{"compound": "W3In", "space_group": "Pm-3n", "method": "HSE06", "atomic volume [Å³/atom]": 16.5}
{"compound": "Er5Sb3", "space_group": "Pnma", "method": "r2SCAN+rVV10", "DOS(EF) (with SOC) [per eV per atom]": 0.64}
{"compound": "potassium silver zirconium telluride KAgZrTe3", "space_group": "P2_1/m", "method": "r2SCAN+rVV10", "electron m* (∥ b) [mₑ]": 0.30, "effective electron mass at 2° to the a direction [mₑ]": 0.69, "electron effective mass me* at 2° from the (001) normal [mₑ]": 3.8}
{"compound": "SnO", "space_group": "P212121", "method": "r2SCAN", "electron Fröhlich parameter αe": 0.655, "electron polaron binding energy [meV]": 39, "polaronic electron mass [mₑ]": 0.44, "Frohlich coupling strength for holes": 0.706, "hole polaron binding energy [meV]": 42, "polaron-renormalised hole mass [mₑ]": 0.54}
{"compound": "BaMoO3(100) [Pm-3m] on top of BaNbO3(100) [Pm-3m]", "method": "r2SCAN+rVV10", "interfacial work of separation [J/m²]": 3.32, "shortest nearest-neighbour distance across the interface [angstrom]": 2.06, "contact potential across the interface [eV]": 0.831}
{"compound": "C6H8Ag5N3O11S2", "space_group": "C2/m", "method": "r2SCAN+rVV10", "electron band mass [mₑ]": 8.10}
{"compound": "CdZn4Se2Te3", "space_group": "R3m", "system": "on the lattice of CdZn4S2Te3", "method": "PBEsol", "lowest zone-center optical phonon frequency (negative if imaginary) [cm⁻¹]": 24.02}
{"compound": "V-W-Mn compound V6W5Mn", "space_group": "Immm", "method": "r2SCAN", "atomic volume [Å³/atom]": 14.2}
{"compound": "zinc scandium vanadium oxide ZnSc2VO6", "space_group": "P1", "method": "r2SCAN+U shifted to the HSE06 gap", "long-wavelength index of refraction": 2.11, "electronic dielectric constant": 4.45, "real refractive index (589 nm)": 2.17, "long-wavelength Δn": 0.121, "birefringence at a wavelength of 589 nm": 0.135, "Abbe number (νd)": 21}
{"compound": "Ti-Ga-Al compound Ti6GaAl", "space_group": "P-6m2", "method": "r2SCAN", "atomic volume [Å³/atom]": 16.4}
{"compound": "NiSb2(010) [Pnnm] on top of PtIn2(111) [Fm-3m], fit 2", "method": "r2SCAN+rVV10", "interfacial work of separation [J/m²]": 1.44, "shortest nearest-neighbour distance across the interface [angstrom]": 2.63, "contact potential across the interface [eV]": 0.367}
{"compound": "mercury zinc sulfide HgZn2S3", "space_group": "Cmc2_1", "system": "(110) slab, 7.6 Å film", "method": "GAM", "computed direct gap Eg,dir [eV]": 2.145}
{"compound": "cesium lead yttrium chloride CsPbYCl6", "space_group": "P312", "method": "r2SCAN shifted to the HSE06 gap + spin-orbit coupling", "long-wavelength index of refraction": 1.73, "electronic dielectric constant": 2.98, "real refractive index (589 nm)": 1.77, "long-wavelength Δn": 0.039, "birefringence at a wavelength of 589 nm": 0.046, "Abbe number (νd)": 25}
{"compound": "V-W-Al compound V6W5Al", "space_group": "Immm", "method": "r2SCAN", "mean V Bader volume [Å³]": 10.5, "mean W Bader volume [Å³]": 19.5, "mean Al Bader volume [Å³]": 11.9}
{"compound": "vanadium gallium phosphide V12Ga3P", "space_group": "Pmmm", "method": "r2SCAN", "number of 3p electrons per phosphorus atom in filled states": 3.8, "DOS-weighted average of E − EF over occupied P 3p states [eV]": -4.91}
{"compound": "barium nickel copper antimonide Ba2NiCuSb2", "space_group": "P-6m2", "method": "r2SCAN+rVV10", "formation energy [eV/atom]": -0.77}
{"compound": "strontium yttrium selenide SrY4Se5", "space_group": "R-3m", "method": "r2SCAN+rVV10", "atomic volume [Å³/atom]": 24.7}
{"compound": "PtSi3As2", "space_group": "P1", "system": "electrons", "method": "r2SCAN + spin-orbit coupling", "remark": "The undoped crystal's own electrons and holes change the coefficient by 10 μV/K or more up to 10¹⁸ per cm³ at 600 K and up to 10¹⁹ at 900 K, and the second set's often at heavier doping and lower temperature too. Those values hang on the gap, and on giving electrons and holes the same relaxation time. r2SCAN usually makes a gap too narrow. HSE06 gives these bands a gap of 0.76 eV", "absolute Seebeck coefficient S(T = 300 K) at doping level N = 1e+18 cm⁻³ [μV/K]": -372, "absolute Seebeck coefficient S(T = 300 K) at doping level N = 1e+19 cm⁻³ [μV/K]": -191, "absolute Seebeck coefficient S(T = 300 K) at doping level N = 1e+20 cm⁻³ [μV/K]": -105, "absolute Seebeck coefficient S(T = 300 K) at doping level N = 1e+21 cm⁻³ [μV/K]": -28}
{"compound": "P63/m PrBr3(10-10) on Pc Ag2ZnSiS4(010)", "method": "r2SCAN+rVV10 with HSE06 band edges", "remark": "4f levels left out", "valence band offset Ev(PrBr3) − Ev(Ag2ZnSiS4) [eV]": -1.02, "conduction band offset Ec(PrBr3) − Ec(Ag2ZnSiS4) [eV]": 0.305}
{"compound": "Cs2PS4", "space_group": "P2_1/m", "method": "r2SCAN+rVV10", "number of 5p electrons per cesium atom in filled states": 6.0, "DOS-weighted average of E − EF over occupied Cs 5p states [eV]": -7.80, "number of 3p electrons per phosphorus atom in filled states": 2.8, "number of 3p electrons per sulfur atom in filled states": 4.7, "DOS-weighted average of E − EF over occupied S 3p states [eV]": -2.17}
{"compound": "Th-Zn-In compound Th2Zn2In", "space_group": "Cmmm", "method": "r2SCAN", "number of 6d electrons per thorium atom in filled states": 3.3, "DOS-weighted average of E − EF over occupied Th 6d states [eV]": -1.80, "number of 5f electrons per thorium atom in filled states": 0.4, "DOS-weighted average of E − EF over occupied Th 5f states [eV]": -1.15, "number of 3d electrons per zinc atom in filled states": 9.9, "DOS-weighted average of E − EF over occupied Zn 3d states [eV]": -7.31}
{"compound": "Ag-Al compound Ag5Al6", "space_group": "C2/m", "method": "r2SCAN", "remark": "metallic, and in good metals electrons carry most of the heat", "K/G": 2.50, "vl [km s⁻¹]": 4.93, "shear sound velocity [km s⁻¹]": 2.52, "mean acoustic wave velocity [km s⁻¹]": 2.82, "Debye temperature [K]": 330, "κph,min [W/m·K]": 0.86}
{"compound": "La-Pt-Al compound LaPt2Al2", "space_group": "P4/nmm", "method": "r2SCAN", "number of 5d electrons per lanthanum atom in filled states": 2.1, "DOS-weighted average of E − EF over occupied La 5d states [eV]": -2.66, "number of 4f electrons per lanthanum atom in filled states": 0.2, "DOS-weighted average of E − EF over occupied La 4f states [eV]": -2.16, "number of 5d electrons per platinum atom in filled states": 9.0, "DOS-weighted average of E − EF over occupied Pt 5d states [eV]": -3.79}
{"compound": "mercury cadmium telluride HgCd4Te5", "space_group": "R3m", "experiment": "HgCd4Te5 (alloy, F-43m): band gap 1.05 eV (300 K, optical transmission)", "method": "HSE06", "computed lowest direct bandgap [eV]": 0.98, "computed Eg^SOC [eV]": 0.67}